r2SCAN with HSE06 band edges gives the $\mathrm{As_{Zn}}$ defect in trigonal SrZn$_2$As$_2$ in P-3m1, no. 164 (remark: further charges may be stable) a zero-phonon line energy E$_{ZPL}$ for capture of a hole by the defect with charge -1 of 0.60 eV, a lattice reorganization energy λ (h⁺ capture, initial q = -1) of 0.40 eV, a ⟨ħω⟩ (h⁺ capture, initial q = -1) of 11 meV, a lower bound on the Huang–Rhys factor S for hole capture in charge state -1 of 35.3 and a classical barrier for nonradiative hole capture in charge state -1 of 0.03 eV.
HSE06 + SOC predicts that Ga4GeSb2Se in I-42m has a Seebeck coefficient along a at zero doping and T = 300 K of -550 μV K⁻¹, a Seebeck coefficient along a at zero doping and T = 600 K of -306 μV K⁻¹, a Seebeck coefficient along a at zero doping and T = 900 K of -214 μV K⁻¹, an undoped thermopower at 300 K with ∇T along c of -640 μV K⁻¹, an undoped thermopower at 600 K with ∇T along c of -315 μV K⁻¹ and an undoped thermopower at 900 K with ∇T along c of -211 μV K⁻¹.
DFT (r2SCAN) gives LaAlSi2 in P-3m1 a superconducting energy gap of 0.043 meV, a London penetration depth λ$_L$ of 61 nm, a superconducting coherence length of 2300 nm, a Sommerfeld constant γ including the electron-phonon factor (1 + λ) of 3.7 mJ/(K² mol of formula units), an electronic density of states N(E$_F$) for both spin directions of 0.28 per eV per atom and a Drude plasma frequency of 3.8 eV.
HSE06 + SOC gives hole transport in monoclinic TiSi$_2$O$_6$ in C2/c, no. 15 a thermopower S with 1e+18 carriers/cm³ at 300 K of 679 μV K⁻¹, a thermopower S with 1e+19 carriers/cm³ at 300 K of 480 μV K⁻¹, a thermopower S with 1e+20 carriers/cm³ at 300 K of 282 μV K⁻¹ and a thermopower S with 1e+21 carriers/cm³ at 300 K of 94 μV K⁻¹.
OFR2 gives trigonal Cs$_2$AgRhH$_6$ in P-3m1, no. 164 a volume per atom of 17.3 Å³/atom.
DFT (r2SCAN) gives tetragonal EuMnSbF in P4/nmm, no. 129 a cutoff MFP giving half of the total lattice thermal conductivity at 300 K by the BTE with the r2SCAN meta-GGA of 17.3 nm and a four-phonon scattering fraction for heat-carrying modes at 300 K from the Boltzmann transport equation with r2SCAN of 10.2 %.
Measurements on Si2H6S (Pbcn) find a volume of 14.48 Å³/atom (diffraction). r2SCAN+rVV10 predicts that orthorhombic Si$_2$H$_6$S in Pbcn, no. 60 has a volume per atom of 13.6 Å³/atom.
hybrid DFT (HSE06) predicts that monoclinic VO$_3$(100) surface in C2/m, no. 12 (outermost layer O, subsurface O, from the bulk band edges) has a surface electron affinity (EA) of 6.05 eV.
HISS+SOC gives monoclinic BiSbV$_2$O$_8$ in P2, no. 3 (+3% biaxial strain in the (100) plane) a theoretical E$_g$ of 3.89 eV.
DFT (r2SCAN) predicts that Ni8Ga2P in Immm has a volume per atom of 11.3 Å³/atom.
hybrid DFT (HSE06) predicts that monoclinic LuBiO$_3$(11-1) surface in C2/c, no. 15 (outermost layer O, subsurface BiO, from the bulk band edges) has a surface IP of 7.61 eV.
DFT (r2SCAN) predicts that monoclinic Ga$_2$IrO$_5$ in P2$_1$/c, no. 14 has a theoretical E$_g$ of 0.00 eV.
hybrid DFT (HSE06) gives an Al atom occupying a Sn lattice site in barium hexafluorostannate in R-3 (remark: further charges may be stable) an acceptor ionization energy (0/-) of 1.90 eV and a (0/-) defect level below the bottom of the conduction band of 5.94 eV.
DFT (r2SCAN) predicts that Ba2CrMn2P2O2 in I-4m2 has a bulk modulus K of 75 GPa.
DFT (r2SCAN) predicts that LaCoNiGe2 in I-4m2 has a V$_{zz}$(Ge) of 9.65 ×10²¹ V/m², a Ge-site field-gradient asymmetry parameter of 0.01, an unsigned quadrupole coupling constant (QCC) of Ge of 45.8 MHz and a frequency of the uppermost Ge NQR line of 7.63 MHz.
DFT (r2SCAN) predicts that rhombohedral AgAlS$_2$ in R3m, no. 160 has a band center of the strongest IR absorption of 319 1/cm, an I$_{IR}$ of the strongest band of 1299 km/mol, a sum of IR intensities of 1967 km/mol and an ω$_{LO}$,max of 484 1/cm.